Calculations on trigonal NiCuBi2 in P-3m1, no. 164 with DFT-LDA yield a lowest Γ-point phonon frequency excluding acoustic modes (imaginary reported as negative) of 82.38 1/cm.
Calculations on Ba-site La in monoclinic Ba6Sc2Al4O15 in P2/c, no. 13 (Wyckoff site 4g, x = 0.5, y = 0.25, z = 0.58) with r2SCAN with HSE06 band edges yield an ε(0/+1) − Ev of 4.83 eV.
With r2SCAN+rVV10, we obtain for 4H-NbSe2 an E_exf of 22.5 meV/Å^2 and an exfoliation energy E_exf (dispersion term omitted) of 4.68 meV/Å^2.
Calculations on tetragonal EuMnBi2 in I4/mmm, no. 139 with r2SCAN+rVV10 yield an unscreened intraband plasma energy of 2.60 eV, a minimum unscreened plasma energy over polarizations of 0.27 eV, a percentage of solar radiation absorbed by an opaque slab of 50 %, a visible transmittance T_vis at a film thickness of 10 nm of 36 % and a ⟨ε2^inter⟩ (800–2500 nm) of 25.
Calculations on YbCo2 in Fd-3m with r²SCAN yield an unscreened intraband plasma energy of 3.49 eV, an energy of the lowest plasmon mode of 14.66 eV, a −ε′/ε″ (633 nm) of 0.41, a percentage of solar radiation absorbed by an opaque slab of 35 %, a visible transmittance T_vis at a film thickness of 10 nm of 22 % and a ⟨ε2^inter⟩ (800–2500 nm) of 52.
With r²SCAN, we obtain for hexagonal HfPtAl in P-62c, no. 190 (remark: metallic, and in good metals electrons carry most of the heat) a bulk modulus divided by modulus of rigidity of 2.75, a longitudinal sound velocity of 4.52 km/s, a vt of 2.24 km/s, a Debye velocity of 2.51 km/s, a ΘD of 288 K and a theoretical minimum κL of 0.75 W/m·K.
Calculations on orthorhombic TiRhZn in Cmcm, no. 63 with r²SCAN yield a C11 of 286 GPa, a C12 of 129 GPa, a C13 of 132 GPa, a C22 of 206 GPa, a C23 of 127 GPa and a C33 of 260 GPa.
Calculations on monoclinic Be2Ge2AsP3 in C2, no. 5 with r²SCAN (remark: signs depend on the cell's orientation) yield a Pockels coefficient r63 of 0.70 pm/V and a Pockels coefficient r22 of 0.04 pm/V.
Calculations on monoclinic Au2P3 in C2/m, no. 12 with r²SCAN yield a V/N of 19.2 Å3/atom. Experimentally, Au2P3 (C2/m) has a volume of 18.77 Å³/atom (diffraction).
Calculations on electrons as charge carriers in rhombohedral Cs2KAl3F12 in R-3m, no. 166 with r2SCAN+SOC yield a highest power factor normalised by the relaxation time at room temperature of 3.0 ×10¹⁰ W/(m K² s), a highest power factor normalised by the relaxation time at 600 K of 8.2 ×10¹⁰ W/(m K² s) and a highest power factor normalised by the relaxation time at 900 K of 15 ×10¹⁰ W/(m K² s).
Calculations on Ag-site Zr (site 1 of 2) in orthorhombic Ag3PS4 in Pmn21, no. 31 (site fraction 1/12) with r²SCAN yield a substitution energy E_sub of -1.09 eV.
Calculations on chalcostibite CuSbS2 with DFT-LDA yield an ε∞ of 15.7.
Calculations on orthorhombic LaCo3Rh2 in Cmmm, no. 65 with r²SCAN yield a computed bandgap energy of 0.00 eV.
With r2SCAN with HSE06 band edges, we obtain for O-site F in monoclinic InNbO4 (4g position, fractional coordinates 0.24, 0.12, 0.6, growth environment where the defect forms most readily) (remark: further charges may be stable) a formation energy in the +1 charge state with the Fermi level at the valence band maximum of -3.16 eV and a formation energy in the 0 charge state with the Fermi level at the valence band maximum of 0.72 eV.
Calculations on orthorhombic LaIrIn4 in Cmcm, no. 63 with r²SCAN yield an imaginary dielectric function ε2 (interband only) at 3 eV of 14 and an imaginary dielectric function ε2 (interband only) at 5 eV of 7.7.
With r2SCAN+U, we obtain for orthorhombic FeGe2O4 in Imma, no. 74 an effective mass of holes in the c direction of 1.2 mₑ, a mh* (∥ a) of 2.6 mₑ and a b-axis hole effective mass of 3.5 mₑ.
With r2SCAN+rVV10, we obtain for ZrS3 in P21/m (at 600 K) a frequency ω at which the normalized cumulative κL reaches 50% of 62 1/cm and a frequency ω at which the normalized cumulative κL reaches 90% of 157 1/cm.
Calculations on the chalcopyrite ZnSnSb2(100)/monoclinic TaON(11-1) interface with r2SCAN+rVV10 with HSE06 band edges yield a VBM of ZnSnSb2 relative to TaON of 2.81 eV and a CBM of ZnSnSb2 relative to TaON of 0.0995 eV.
With HSE, we obtain for tetragonal Au2CdAt4 in I-42m, no. 121 a computed Eg^dir of 0.87 eV and a computed Eg^SOC of 0.00 eV.
With r2SCAN+rVV10 with HSE06 band edges, we obtain for a native Ag interstitial in rhombohedral K3Ag3As2 in R-3m, no. 166 (in the growth limit that most favours this defect) a formation energy in the +1 charge state with the Fermi level at the valence band maximum of 0.72 eV, a formation energy in the 0 charge state with the Fermi level at the valence band maximum of 2.30 eV and a formation energy in the -1 charge state with the Fermi level at the valence band maximum of 4.25 eV.
With GGA-PBEsol, we obtain for tetragonal Cs2MgH4 in I4/mmm, no. 139 a V/N of 18.7 Å3/atom. Measurements on Cs2MgH4 (Pnma) find a volume of 23.59 Å³/atom (diffraction).
With r2SCAN+rVV10, we obtain for monoclinic BaSr3Cu2As2O2 in Pm, no. 6 a formation energy of -1.63 eV atom⁻¹.
With r²SCAN, we obtain for tetragonal Sr2Pt3Al4Ge in P-4m2, no. 115 an imaginary dielectric function ε2 (interband only) at 0.5 eV of 68, an imaginary dielectric function ε2 (interband only) at 0.75 eV of 37, an imaginary dielectric function ε2 (interband only) at 1 eV of 33, an imaginary dielectric function ε2 (interband only) at 1.25 eV of 30, an imaginary dielectric function ε2 (interband only) at 1.5 eV of 24 and an imaginary dielectric function ε2 (interband only) at 2 eV of 19.
Calculations on delafossite CuFeO2 (01-15) (top layer a half layer of Cu, then O) with r2SCAN+U yield a surface formation energy of 1.22 J/m^2.
Calculations on Ta2Ir3Co3 in Pm with PBEsol+DMFT yield a largest persistent d-electron local moment in the paramagnet of 0.299 μB, a maximum short-time (τ = 0) d-shell moment of 1.491 μB and a quasiparticle mass renormalisation of 1.365.
Calculations on rhombohedral Cs4La3BiS8 in R-3m, no. 166 with r2SCAN+SOC yield a spin-splitting energy ΔE (VB) of 0.00 meV, a valence-band spin-splitting coefficient α of 0.00 eV Å, a SOC-induced conduction-band spin splitting of 0.00 meV and a linear spin-splitting coefficient of the conduction band of 0.00 eV Å.
Calculations on tetragonal ordered Cd0.2Zn0.8O in I-4m2, no. 119 with GW (G0W0 from r2SCAN) yield a VBM quasiparticle weight Z of 0.73 and a quasiparticle renormalization factor Z at the CBM of 0.79.
With r2SCAN shifted to the HSE06 gap+SOC, we obtain for monoclinic PbSnBr4 in C2/m, no. 12 a long-wavelength limit of the optical refractive index n∞ of 2.29, an ε∞ of 5.26, a refractive index at 589 nm of 2.46, a Δn(λ → ∞) of 0.093, a double refraction for 589 nm light of 0.114 and a direct absorption onset at α = 1 μm⁻¹ of 2.78 eV.
Calculations on monoclinic NaGeO(AsO4) in C2/c, no. 15 (calculated at 300 K) with r²SCAN yield an a-axis κph within one 100 nm crystallite of 4.1 W/m·K, an intragranular κ_lat along the b axis (grain size 100 nm) of 3.7 W/m·K and a lattice thermal conductivity along the c axis within a single 100 nm grain of 4.8 W/m·K.
Calculations on monoclinic LaRhC2 in Cc, no. 9 with r²SCAN yield a N_5d(EF) of La in states/(eV·La atom) of 0.079, a N_4f(EF) of La in states/(eV·La atom) of 0.016, a N_4d(EF) of Rh in states/(eV·Rh atom) of 0.098 and a N_2p(EF) of C in states/(eV·C atom) of 0.034.
Calculations on CaGe on 3C-SiC(001) with r²SCAN yield an interfacial energy of 1.62 J/m^2.
With rMS-RPBEl, we obtain for cubic LiLaPtSn in F-43m, no. 216 (constrained to the LiScPtSn lattice) a computed minimum direct energy gap of 1.345 eV.